DFT (PBEsol) run on Ti2Mn3Fe in R-3m, on the lattice of Sc2Mn3Fe (remark: without LO-TO splitting) finished: top optical phonon = 333 cm⁻¹
DFT (PBEsol) run on intermetallic ScTiZn in P4/nmm, tetragonal (remark: without LO-TO splitting) finished: top optical phonon = 290 cm⁻¹
PET-OMat-S (machine-learned potential) run on YLuV2O8 in I-4, on the lattice of LuInV2O8 (remark: without LO-TO splitting) finished: top optical phonon = 820 cm⁻¹
BLYP run on rock-salt rubidium iodide in Fm-3m, cubic (remark: without LO-TO splitting) finished: top optical phonon = 58 cm⁻¹ [expt.: RbI (Fm-3m): highest zone-centre phonon 76 cm⁻¹ (film, far-infrared transmission)]
SevenNet-0 (machine-learned potential) run on Cd2ZrO4 in Imma (remark: without LO-TO splitting) finished: top optical phonon = 599 cm⁻¹
r2SCAN meta-GGA run on β′-AgZn in Pm-3m, cubic (remark: without LO-TO splitting) finished: top optical phonon = 155 cm⁻¹
r2SCAN+D3(BJ) run on vanadium selenide (V3Se2) in I4/mmm, tetragonal, on the lattice of V3Te2 (remark: without LO-TO splitting) finished: top optical phonon = 369 cm⁻¹
DFT (PBEsol) run on strontium scandium sulfide (SrSc2S4) in I422, tetragonal, on the lattice of SrAl2S4 (remark: without LO-TO splitting) finished: top optical phonon = 459 cm⁻¹
r2SCAN meta-GGA run on L21 Pd2ZrSn (remark: has imaginary modes; without LO-TO splitting) finished: top optical phonon = 162 cm⁻¹
HSE06 hybrid DFT run on titanium nickel boride (Ti2NiB2) in Cmmm, orthorhombic (remark: without LO-TO splitting) finished: top optical phonon = 864 cm⁻¹
r2SCAN meta-GGA run on RbGd(NH2)4 in C2/c (remark: has imaginary modes; without LO-TO splitting) finished: top optical phonon = 3498 cm⁻¹
rVV10 run on Bi2OS2 in P4/nmm, tetragonal, +1.5% biaxial strain in the (110) plane (remark: without LO-TO splitting) finished: top optical phonon = 439 cm⁻¹